Simulation summary

compound	symmetry	case	method	remark	result	measured
tetragonal Mg3 O4 Zn1	I4/mmm	+1.2% biaxial strain in the (001) plane	PBEsol on HSE06 bands + spin-orbit coupling	-	μn (directional avg., T = 300 K) 233.0 cm2/V·s; average electron mobility in the strained plane at room temperature 235.6 cm2/V·s; electron mobility perpendicular to the strained plane at room temperature 227.8 cm2/V·s	-
monoclinic H4 Na4 O3	Cm	-	r²SCAN	-	bulk modulus B0 33 GPa	-
tetragonal Sb3 Si1 Zr2	P-4m2	-	r²SCAN	-	ρph(300 K) along the best-conducting direction (r2SCAN) 21.56 uOhm cm; ratio of the largest to the smallest principal resistivity calculated with r2SCAN 5.81; phonon contribution to the resistivity at 77 K (Ziman formula, r2SCAN meta-GGA) 4.68 uOhm cm; phonon-limited temperature coefficient of resistivity α (r2SCAN, 300 K) 0.36 % per K; Drude relaxation time at room temperature 14.3 fs; r2SCAN plasma frequency 3.38 eV	-
orthorhombic Cd1 O4 Zn3	Amm2	copper dopant on a zinc site (Cu(Zn)) (site 2 of 2), 16.7% Cu	LAK	-	calculated HOMO-LUMO gap 0.174 eV	-
δ-TiH2	Fm-3m	-	r²SCAN	-	cell volume per atom 7.1 Å^3/atom	volume 7.42 Å³/atom (diffraction)
tetragonal Ag1 F6 Pa1	P42/m	-	r²SCAN	-	calculated smallest valence-to-conduction band separation at the same k-point 2.14 eV	-
MoS2, doped with 10^19.2 cm⁻³ P and 10^16.6 cm⁻³ O, grown at 1100 °C with anion share 0.55 and 10^−4 bar of hydrogen, annealed at 600 °C	-	-	HSE06 defect energies with mass action	hydrogen from H2 or its compound with the anion, whichever gives it the lower chemical potential; in holes, at the solubility limit	log10 of the maximum achievable doping in cm⁻³ 17.40	-
Cs2NaMn3F12	R-3	-	GGA-PBE	-	D_calc 3.62 g cm⁻³; decomposition energy (negative if stable) -12 meV atom⁻¹; cohesive energy 4.21 eV/atom	-
monoclinic O2 Pb1 Sr1	C2/c	-	r²SCAN	-	calculated Eg 1.80 eV	-
tetragonal Br4 Rb2 Te1	P4/mmm	-	r²SCAN+rVV10	-	D_calc 3.84 g cm⁻³; decomposition energy (negative if stable) 46 meV atom⁻¹; cohesive energy 2.73 eV/atom	-
Al2AsSb	P-4m2	+2% biaxial strain in the (001) plane	GGA-PBEsol	without LO-TO splitting	highest phonon wavenumber at q = 0 (without LO–TO splitting) 344 cm⁻¹	-
Bi2FeOs3O14	C2/m	-	r²SCAN	-	cell volume per atom 13.0 Å^3/atom	-
Ga1 S1	-	neutral gallium-on-sulfur antisite defect (Ga(S)) in a sheet, 36-atom cell	GGA-PBE	-	net spin magnetization integrated over the cell 1 μB; highest spin moment of any atom 0.127 μB	-
NaGe2N3	Cmc21	-	r²SCAN	-	D_calc 4.78 g cm⁻³; cohesive energy 4.21 eV/atom	-
Li6NbPS8	F-43m	-	r²SCAN	-	D_calc 1.60 g cm⁻³; decomposition energy (negative if stable) 30 meV atom⁻¹; cohesive energy 3.87 eV/atom	-
tetragonal Ga9 Gd2 Os5	I4/mmm	-	r²SCAN	-	cell volume per atom 15.9 Å^3/atom	-
tetragonal Fe2 Ir1 Ni1	P4/mmm	-	r²SCAN	-	calculated Eg 0.00 eV	-
zinc-blende CdTe	F-43m	-2% biaxial strain in the (001) plane	LDA	-	cell volume per atom 32.2 Å^3/atom	unstrained CdTe (F-43m): volume 34.01 Å³/atom (diffraction)
cubic Ag1 C1 Ni3	Pm-3m	on the lattice of MgCNi3	GGA-PBEsol	-	net magnetic moment μ 0.10 μB per atom	-
SnSe, doped with 10^19.45 cm⁻³ Na, grown at 475 °C with anion share 1	-	-	HSE (33% exact exchange) defect energies in mass action	-	log10 of the free hole concentration p in cm⁻³ 19.46; compensating charge density (log10 of the value in cm⁻³) 15.31; solute supersaturation Δμ -0.0244 eV	-
hexagonal Ba4 O12 Sn1 Ti3	P63mc	-	HSE06	-	calculated smallest valence-to-conduction band separation at the same k-point 3.92 eV; calculated energy gap including spin-orbit interaction 3.92 eV	-
Pb3O4	P42/mbc	-	r²SCAN	-	net magnetic moment μ 0.00 μB per atom	-
rhombohedral Te2 Tl1 Y1	R-3m	-	a fit to the RPA's screening (on r²SCAN's bands)	-	inverse screening length 1.17 Å⁻¹	-
cubic F3 Ga1	Pm-3m	-	r²SCAN	-	net magnetic moment μ 0.00 μB per atom	-
3R-AgScO2	-	-	HSE06	-	calculated smallest valence-to-conduction band separation at the same k-point 4.15 eV	-
tetragonal Ac1 Bi1 Te1	I4/mmm	-	r²SCAN, for the best-conducting or the mean polarisation	above a zero of ε1 at 2.03 eV that is too damped to count	lowest plasmon energy (best-conducting or mean polarization) 12.75 eV	-
orthorhombic Ag1 Gd1 Pt1	Pnma	-	r²SCAN	-	D_calc 12.17 g cm⁻³; decomposition energy (negative if stable) 29 meV atom⁻¹; cohesive energy 5.01 eV/atom; Fermi-level density of states 0.42 per eV per atom	-
TiO2	Pmmn	-	r²SCAN	-	electronic dielectric constant 5.52	TiO2 (rutile, P42/mnm): electronic permittivity 7.37 (weighted mean over directions)
trigonal C2 Hf1 Si1	P3m1	-0.8% uniaxial strain along [1-100]	GGA-PBE	-	mh* (harmonic average over directions) 0.783 m₀; E_strained − E_unstrained 0.559 meV atom⁻¹; σ (uniaxial, tension positive) -1.666 GPa	-
orthorhombic F6 Ge2 Te1 Zr1	Amm2	-	HSE06	-	calculated smallest valence-to-conduction band separation at the same k-point 2.76 eV	-
tetragonal As1 Cr1 O4	I41md	-	r²SCAN+U	-	bulk modulus B0 223 GPa	-
CaMg2Ag	Cmcm	-	r²SCAN	-	planar-surface αs 23 %; localized surface plasmon resonance quality factor −ε1/ε2 at 350 nm 2.05; reflectance (350 nm) 71 %; visible light transmittance of a film 10 nm thick 30 %; reflectivity difference ΔR between polarisations at λ = 350 nm 7 points; intermediate principal plasma energy normalized to the largest 1	-